junction between MgTe$_{0.125}$Se$_{0.875}$ and InAs on InAs(110)
functional: HSE06+SOC
E$_v$(MgTe0.125Se0.875) - E$_v$(InAs): -1.392 eV
computed band gap E$_g$ of MgTe0.125Se0.875: 2.948 eV
computed band gap E$_g$ of InAs: 0.300 eV

silver bismuth selenide Ag$_3$BiSe$_4$ (I-42m), under biaxial strain of +2.4% in the (001) plane, other dimensions fixed
functional: HSE06
DOS within ~0.2 eV of E$_F$: 0.203 states/eV per atom

γ-titanium aluminide (P4/mmm)
functional: optB86b-vdW
incompressibility: 118 GPa
expt.: TiAl (γ, P4/mmm): bulk modulus = 110 GPa (298 K)

cesium nickel tungsten sulfide Cs$_2$NiWS$_4$ (Fddd)
functional: r2SCAN+rVV10
Cs-site V$_{zz}$: -4.74 ×10²¹ V/m²
(V$_{xx}$ − V$_{yy}$)/V$_{zz}$ at the Cs site: 0.42
magnitude of the Cs quadrupole coupling constant: 0.393 MHz
highest Cs NQR frequency: 0.083 MHz
Ni-site V$_{zz}$: -2.56 ×10²¹ V/m²
(V$_{xx}$ − V$_{yy}$)/V$_{zz}$ at the Ni site: 0.16

monoclinic InTaO$_4$(010)/monoclinic ZnV$_2$O$_6$(001) heterostructure
functional: r2SCAN+rVV10 with HSE06 band edges
E$_v$(InTaO$_4$) - E$_v$(ZnV$_2$O$_6$): -0.81 eV
E$_c$(InTaO$_4$) - E$_c$(ZnV$_2$O$_6$): 0.97 eV

barium gallate (BaGa$_2$O$_4$) (Cmc2$_1$), (010)-oriented surface, outermost layer O, subsurface 2 Ga, from the bulk band edges
functional: HSE06
surface ionisation energy: 7.98 eV

K3Sb(NO3)3F3 (Cmc21)
functional: r2SCAN
linear pressure coefficient of E$_g$: -59.8 meV/GPa
computed change in band gap per unit volumetric strain: 1.12 eV
B: 18.7 GPa

Sn$_2$Ge$_4$Te$_7$ (R-3m)
functional: r2SCAN+rVV10
total magnetic moment per atom: 0.00 μB per atom

Cr-Rh compound CrRh$_7$ (Fm-3m)
functional: r2SCAN
Re ε$_r$ at 633 nm wavelength: -33
Im(ε) at 633 nm: 30

CuMgPtO4 (Imma)
functional: r2SCAN+U
energy above hull (E$_{hull}$): 30 meV per atom
crystallographic density D$_x$: 7.34 g cm⁻³
SOC-corrected formation energy: -1.428 eV atom⁻¹

Y3Ni3Al8 (C2/m)
functional: r2SCAN
Re ε$_r$ at 633 nm wavelength: -0.47
Im(ε) at 633 nm: 21

SrAu2Al2 (I4/mmm)
functional: r2SCAN
abs. cross section per particle volume (small sphere in water, 400–700 nm): 21 μm²/μm³
abs. cross section per particle volume (small sphere in water, 700–1350 nm): 5.2 μm²/μm³

C$_{14}$H$_{18}$ClNO$_3$ (P-1)
functional: r2SCAN+rVV10
N-site V$_{zz}$: -9.68 ×10²¹ V/m²
(V$_{xx}$ − V$_{yy}$)/V$_{zz}$ at the N site: 0.28
magnitude of the N quadrupole coupling constant: 4.79 MHz
highest N NQR frequency: 3.92 MHz
Cl-site V$_{zz}$: 34.5 ×10²¹ V/m²
(V$_{xx}$ − V$_{yy}$)/V$_{zz}$ at the Cl site: 0.08

bismuth gallium oxide Bi$_3$GaO$_6$ (P2$_1$/c)
functional: r2SCAN shifted to the HSE06 gap+SOC
long-wavelength index of refraction: 2.61
electronic contribution to the dielectric constant: 6.79
index of refraction at 589 nm: 2.81
double refraction at long wavelengths: 0.025
Δn at 589 nm: 0.026
Abbe number V$_d$: 8.5

Al$_2$Cu$_2$Ni$_2$ZrHf (P3m1), (1+1) SL
functional: HSE06
DOS within ~0.4 eV of E$_F$: 0.364 states/eV per atom

lanthanum zinc titanate (La$_2$ZnTiO$_6$) (P2$_1$/c), (10-1)-oriented surface
functional: r2SCAN
surface energy γ: 1.21 J/m^2

Zr-Fe-Zn compound ZrFeZn$_2$ (Cmcm)
functional: r2SCAN
mean Bader effective charge Q$_B$ of Zr: 1.43 e
mean Bader effective charge Q$_B$ of Fe: -0.45 e
mean Bader effective charge Q$_B$ of Zn: -0.49 e

zirconium iron osmium boride ZrFeOs$_2$B$_2$ (Cmmm)
functional: PBEsol+DMFT
maximum long-time d-shell magnetic moment in the paramagnetic phase: 0.918 μB
largest instantaneous d-shell moment m$_{inst}$: 1.903 μB
quasi-particle mass in units of the bare band mass: 1.690

Si (Ia-3), electrons
functional: r2SCAN+SOC
remark: The undoped crystal's own electrons and holes change the coefficient by 10 μV/K or more up to 10²⁰ per cm³ at 300 K, up to 10²⁰ at 600 K and up to 10²⁰ at 900 K, and the second set's often at heavier doping and lower temperature too. Those values hang on the overlap, and on giving electrons and holes the same relaxation time. r2SCAN can close a real gap. HSE06 gives these bands no gap
Seebeck coefficient S at T = 900 K and doping concentration 1e+18 cm⁻³: -19 μV/K
Seebeck coefficient S at T = 900 K and doping concentration 1e+19 cm⁻³: -23 μV/K
Seebeck coefficient S at T = 900 K and doping concentration 1e+20 cm⁻³: -70 μV/K
Seebeck coefficient S at T = 900 K and doping concentration 1e+21 cm⁻³: -143 μV/K

ottemannite tin sesquisulfide
functional: HSEsol
volume: 23.3 Å³ per atom
expt.: volume = 23.34 Å³/atom (diffraction)

norsethite barium magnesium carbonate (R-3c)
functional: r2SCAN
stiffness coefficient c$_{11}$: 190 GPa
stiffness coefficient c$_{12}$: 72.4 GPa
stiffness coefficient c$_{13}$: 48.3 GPa
stiffness coefficient c$_{33}$: 74.5 GPa
stiffness coefficient c$_{44}$: 13.8 GPa
stiffness coefficient c$_{14}$: -7.2 GPa

WNi4 (I4/m)
functional: r2SCAN
lattice parameter along the a axis: 5.688 Å
c: 3.518 Å
crystallographic density D$_x$: 12.21 g cm⁻³
average nearest-neighbor distance: 2.510 Å
shortest Ni–X distance (X in the first shell): 2.507 Å
d$_{max}$ from Ni to its first coordination shell: 2.552 Å
expt.: a = 5.73, c = 3.553 Å (tetragonal b.c., ordered, X-ray diffraction)

C$_{16}$H$_{20}$CoO$_{10}$ (P-1)
functional: r2SCAN+rVV10
Θ$_{CW}$: -2.4 K

Pt$_2$Y$_6$Se$_3$S (C2/m)
functional: r2SCAN
Re ε$_r$ at 633 nm wavelength: 3.8
Im(ε) at 633 nm: 3.9